Simulation summary

Formula & Symmetry & Method & Remark & Result & expt. \\
\hline
triclinic Mn3FeS6 & #1 & r²SCAN & - & largest site-resolved magnetic moment 4.23 μB; μ0M 0.06 T; energy of the lowest non-ferromagnetic order relative to the ferromagnetic state -70 meV per magnetic atom & - \\
triclinic CrIr7N16 & #1 & r²SCAN & - & largest site-resolved magnetic moment 2.15 μB; μ0M 0.00 T; magnitude of the spin polarisation of the Fermi-level density of states 0.00 %; energy of the lowest non-ferromagnetic order relative to the ferromagnetic state -20 meV per magnetic atom & - \\
monoclinic Mn5(HAsO4)2(AsO4)2·4H2O & #15 & r2SCAN+U & - & largest site-resolved magnetic moment 4.26 μB; μ0M 0.14 T; energy of the lowest non-ferromagnetic order relative to the ferromagnetic state -5 meV per magnetic atom & - \\
monoclinic LiCoBr2F & #12 & r2SCAN+U & the magnetic order is undecided & largest site-resolved magnetic moment 2.67 μB; μ0M 0.04 T; energy of the lowest non-ferromagnetic order relative to the ferromagnetic state 0.0 meV per magnetic atom & - \\
orthorhombic Li3MoO4 & #59 & r²SCAN & - & largest site-resolved magnetic moment 0.44 μB; μ0M 0.00 T; magnitude of the spin polarisation of the Fermi-level density of states 0.00 %; energy of the lowest non-ferromagnetic order relative to the ferromagnetic state -23 meV per magnetic atom & - \\
MgAl4V3O4(BO3)4 & Pm & r2SCAN+U & - & largest site-resolved magnetic moment 2.18 μB; μ0M 0.00 T; energy of the lowest non-ferromagnetic order relative to the ferromagnetic state -103 meV per magnetic atom & - \\
BaNpO4 & Pbcm & r2SCAN+rVV10 & - & largest site-resolved magnetic moment 0.91 μB; μ0M 0.00 T; energy of the lowest non-ferromagnetic order relative to the ferromagnetic state -5 meV per magnetic atom & - \\
orthorhombic NbVS4 & #59 & r2SCAN+rVV10 & the magnetic order is undecided & largest site-resolved magnetic moment 1.05 μB; μ0M 0.00 T; energy of the lowest non-ferromagnetic order relative to the ferromagnetic state -2 meV per magnetic atom & - \\
rhombohedral Mn2Ti3N5 & #166 & r²SCAN & - & largest site-resolved magnetic moment 3.89 μB; μ0M 0.00 T; magnitude of the spin polarisation of the Fermi-level density of states 0.00 %; energy of the lowest non-ferromagnetic order relative to the ferromagnetic state -45 meV per magnetic atom & - \\
low-temperature phase MnBi & P63/mmc & r2SCAN+rVV10 & - & largest site-resolved magnetic moment 4.08 μB; μ0M 0.96 T; magnitude of the spin polarisation of the Fermi-level density of states 14 %; energy of the lowest non-ferromagnetic order relative to the ferromagnetic state 100 meV per magnetic atom & ordered moment = 4 μB (low-temperature phase, NiAs type, for Mn, 10 K, neutron diffraction), saturation magnetisation = 0.78 T (298 K) \\
triclinic Na23Nb8O32 & #1 & r²SCAN & the magnetic order is undecided & largest site-resolved magnetic moment 0.56 μB; μ0M 0.02 T; energy of the lowest non-ferromagnetic order relative to the ferromagnetic state 0.0 meV per magnetic atom & - \\
orthorhombic CoPd5 & #65 & r²SCAN & - & largest site-resolved magnetic moment 2.36 μB; μ0M 0.53 T; magnitude of the spin polarisation of the Fermi-level density of states 53 %; energy of the lowest non-ferromagnetic order relative to the ferromagnetic state 61 meV per magnetic atom & - \\
orthorhombic CoF2 & #60 & r2SCAN+U & - & largest site-resolved magnetic moment 2.64 μB; μ0M 0.00 T; energy of the lowest non-ferromagnetic order relative to the ferromagnetic state -14 meV per magnetic atom & CoF2 (rutile, P42/mnm): ordered moment = 2.57 μB (powder, for Co, neutron diffraction) \\
MgHfZn2 & R3m & r²SCAN & - & largest site-resolved magnetic moment 0.60 μB; μ0M 0.05 T; magnitude of the spin polarisation of the Fermi-level density of states 12 %; energy of the lowest non-ferromagnetic order relative to the ferromagnetic state 8 meV per magnetic atom & - \\
monoclinic DyCrGeO5 & #15 & r²SCAN & 4f moments left out & largest site-resolved magnetic moment 2.30 μB; μ0M 0.00 T; energy of the lowest non-ferromagnetic order relative to the ferromagnetic state -16 meV per magnetic atom & - \\
monoclinic CdNiSi2O6 & #15 & r2SCAN+U & - & largest site-resolved magnetic moment 1.73 μB; μ0M 0.00 T; energy of the lowest non-ferromagnetic order relative to the ferromagnetic state -2 meV per magnetic atom & - \\
rhombohedral NiAl2ZrN4 & #160 & r²SCAN & the magnetic order is undecided & largest site-resolved magnetic moment 1.48 μB; μ0M 0.27 T; energy of the lowest non-ferromagnetic order relative to the ferromagnetic state 0.0 meV per magnetic atom & - \\
monoclinic Y5FeRu & #9 & r²SCAN & - & largest site-resolved magnetic moment 2.43 μB; μ0M 0.00 T; magnitude of the spin polarisation of the Fermi-level density of states 0.00 %; energy of the lowest non-ferromagnetic order relative to the ferromagnetic state -43 meV per magnetic atom & - \\
Ru7IrO16 & Immm & r²SCAN & - & largest site-resolved magnetic moment 0.70 μB; μ0M 0.03 T; magnitude of the spin polarisation of the Fermi-level density of states 6 %; energy of the lowest non-ferromagnetic order relative to the ferromagnetic state -19 meV per magnetic atom & - \\
monoclinic CaNiScO4 & #14 & r2SCAN+U & - & largest site-resolved magnetic moment 1.16 μB; μ0M 0.15 T; energy of the lowest non-ferromagnetic order relative to the ferromagnetic state 3 meV per magnetic atom & - \\
Cu2MnSn & Fm-3m & GGA-PBEsol & - & largest site-resolved magnetic moment 3.55 μB; μ0M 0.77 T; magnitude of the spin polarisation of the Fermi-level density of states 32 %; energy of the lowest non-ferromagnetic order relative to the ferromagnetic state 78 meV per magnetic atom & ordered moment = 4.1 μB (Heusler, for Mn), saturation moment per atom = 1.02 μB \\
trigonal MgCoC & #156 & r²SCAN & the magnetic order is undecided & largest site-resolved magnetic moment 1.93 μB; μ0M 0.46 T; magnitude of the spin polarisation of the Fermi-level density of states 52 %; energy of the lowest non-ferromagnetic order relative to the ferromagnetic state 0.0 meV per magnetic atom & - \\
tetragonal Ni6Pt10B & #139 & r²SCAN & - & largest site-resolved magnetic moment 1.08 μB; μ0M 0.44 T; magnitude of the spin polarisation of the Fermi-level density of states 62 %; energy of the lowest non-ferromagnetic order relative to the ferromagnetic state 14 meV per magnetic atom & - \\
triclinic Hg15Cd16CoO16Se16 & #1 & r²SCAN & the magnetic order is undecided & largest site-resolved magnetic moment 2.26 μB; μ0M 0.03 T; energy of the lowest non-ferromagnetic order relative to the ferromagnetic state -1 meV per magnetic atom & - \\